Crystal & Space group & Case & Functional & Remark & Result & measured \\
\hline
Tl(0001) on SrO-ended SrTiO3(001) (cubic perovskite structure) & - & - & r²SCAN+rVV10 & this method failed a lab check: a work of adhesion's change between two substrates & W$_{sep}$ 0.53 J/m2; work of adhesion (capped at twice the metal surface energy) 0.53 J/m2; Young contact angle θ$_{Y}$ 83 ° & - \\
HfPt$_{3}$–AlAs(001) interface & - & - & DFT (r2SCAN) & - & specific interface energy γ$_{i}$ 0.90 J/m2 & - \\
La$_{2}$Au$_{3}$Al & Fmmm & - & DFT (r2SCAN) & - & imaginary part of the interband dielectric function at 0.5 eV 83; imaginary part of the interband dielectric function at 0.75 eV 56; imaginary part of the interband dielectric function at 1 eV 34; imaginary part of the interband dielectric function at 1.25 eV 24; imaginary part of the interband dielectric function at 1.5 eV 20; imaginary part of the interband dielectric function at 2 eV 11 & - \\
strontium selenate & Cmce & - & DFT (r2SCAN) & - & cell volume per atom 15.6 Å³/atom & SrSeO4 (P21/c): volume 14.52 Å³/atom (diffraction) \\
Lu2CS & R-3m & - & PET-MAD-S 1.6 (machine-learned potential) & without LO-TO splitting & highest-frequency Γ mode without LO–TO splitting 487 cm-1 & - \\
rhombohedral Ba2AuN & R-3m, rhombohedral & - & r²SCAN+D4 & doubtful & reciprocal of the direction-averaged inverse hole effective mass 0.523 m₀ & - \\
Ba$_{2}$VO$_{4}$ & P2$_{1}$/c & - & r²SCAN+U & - & calculated density 5.33 g/cc; energy above the convex hull of competing phases -8 meV atom⁻¹ & - \\
SrSn3Te4 & P4/mmm & electrons & HSE06 + SOC & - & Seebeck coefficient α for a doping density of 1e+18/cm³ at 900 K 22 μV K⁻¹; Seebeck coefficient α for a doping density of 1e+19/cm³ at 900 K -248 μV K⁻¹; Seebeck coefficient α for a doping density of 1e+20/cm³ at 900 K -201 μV K⁻¹; Seebeck coefficient α for a doping density of 1e+21/cm³ at 900 K -124 μV K⁻¹ & - \\
Ba$_{2}$Ru$_{2}$O$_{7}$ & Ima2 & - & DFT (r2SCAN) & - & net magnetic moment per magnetic atom with unconstrained spin directions 0.00 Bohr magnetons & - \\
C$_{14}$H$_{13}$NO$_{6}$Zn & P$\bar{1}$ & - & r²SCAN+rVV10 & - & calculated min. direct gap 3.29 eV & - \\
Ti3Te3Se & C2/m & random alloy & r²SCAN+rVV10 & - & formation energy from the elements -0.98 eV atom⁻¹ & - \\
LaYMg$_{3}$ & Imma & - & DFT (r2SCAN) & - & average Bader charge of La 0.27 e; average Bader charge of Y 0.94 e; average Bader charge of Mg -0.41 e & - \\